Au3Cr in Pm-3m; PBEsol; formation energy 0.1 eV per atom
Cu2CaSiTe4 in I-42m; PBEsol; lowest optical phonon at the zone centre (negative if imaginary) 10.42 cm⁻¹
CrTiP2O8 in P1; r²SCAN+U shifted to the HSE06 gap; refractive index at 589 nm (nearly perpendicular to the bc plane) 1.75; refractive index at 589 nm (at 19° from b) 1.79; refractive index at 589 nm (at 13° from c) 1.83
AlAgS2 in R-3m; HSE06; calculated band gap 2.5 eV [measured: AlAgS2 (I-42d): band gap 3.19 eV (the energy of the direct band-edge exciton, at 300 K, by thermoreflectance spectroscopy, on a single crystal)]
Mg2PN3 in Cc; HSE06; calculated band gap 4.7 eV [measured: Mg2PN3 (Cmc21): band gap 5.0 eV (powder, diffuse reflectance)]
IrTi in Cmcm; r2SCAN; formation energy -0.9 eV per atom
Cr2AlSe4 in Fd-3m, (111) surface, a half-occupied layer of Cr termination above Al; r2SCAN; moment within spheres of topmost atoms (Cr) 3.91 μB
ZnCaO2 in Cmcm; PBEsol; mean electron effective mass 0.35 electron masses
non-crystalline Zr0.67La0.14B0.19; r2SCAN (remark: a learned potential made the glass); density 6.31 g/cm³
SnCu5 in C2/m; Eliashberg theory (on r²SCAN's linear response, with PBEsol's spin-orbit correction); Sommerfeld coefficient γ in r2SCAN, with any correction for spin-orbit coupling 5.20 mJ/(mol K²); superconducting temperature by anisotropic Eliashberg theory in r2SCAN, with any correction for spin-orbit coupling 0.0 K; electron-phonon coupling λ 0.29; superconducting temperature by isotropic Eliashberg theory 0.0 K; product of λ and the phonons' mean square energy in r2SCAN, with any correction for spin-orbit coupling 64 meV²; logarithmic mean energy of the phonons that couple in r2SCAN, with any correction for spin-orbit coupling 12.2 meV
V2Ni2O7 in C2/m; r²SCAN+U; mean phonon frequency (Ni) 190 cm-1; mean phonon frequency (V) 397 cm-1; mean phonon frequency (O) 429 cm-1
CsLi2Cl3 in Pbcn; r²SCAN+rVV10; bulk modulus 21 GPa
CrNdB4 in Cmmm, (010) surface; r2SCAN; work function 2.7 eV
Na3HO in P2_1/m; r2SCAN; energy above hull 69 meV/atom; cohesive energy 2.54 eV/atom; density 2.01 g/cm³
Cr2P5O16 in P2/c; r2SCAN; volume 13 Å³ per atom
MoVGaO6 in P4_2nm; r²SCAN+U; volume 10 Å³ per atom
Zr2Ac2O7 in Fd-3m, at 300 K; r2SCAN; lattice thermal conductivity 2.9 W/(m K); isotopically pure lattice thermal conductivity 2.9 W/(m K); lattice thermal conductivity in 100 nm grains 2.2 W/(m K); lattice thermal diffusivity 1.3 mm²/s; isochoric heat capacity 2.24 MJ/(m³ K); heat capacity weighted anharmonic linewidth percent of frequency 3.3
SnPdScLi in F-43m; r²SCAN+D3(BJ); volume 17 Å³ per atom
α-MgPd3 in I4/mmm, (114) surface, ending in MgPd3 over MgPd3; r2SCAN; tensile surface stress averaged over directions 1.6 N/m
Tb3ONSe2 in C2/m, Mg on Tb's site, site 4i at 0.19 0 0.68, in the growth that favours it most; r²SCAN with HSE06 band edges (remark: further charges may be stable); formation energy with Fermi level at valence band top (charge 0) 2.08 eV; formation energy with Fermi level at valence band top (charge -1) 2.65 eV
HfTiNi4Al2 in P-6m2; r2SCAN; bulk modulus 170 GPa
Cu2NiIr in C2/m, +1% biaxial strain in the (100) plane; HSE06; volume 12 Å³ per atom
ZnCo3Hf2 in R-3m; r2SCAN; width of hyperbolic range 0.00 eV; mean interband ε2 from 800 to 2500 nm 42
Al2Ag2Te3S in C2, at 300 K; r²SCAN+rVV10; lattice thermal conductivity 0.94 W/(m K); isotopically pure lattice thermal conductivity 0.95 W/(m K); lattice thermal conductivity in 100 nm grains 0.68 W/(m K); lattice thermal diffusivity 0.68 mm²/s; isochoric heat capacity 1.39 MJ/(m³ K); heat capacity weighted anharmonic linewidth percent of frequency 3.2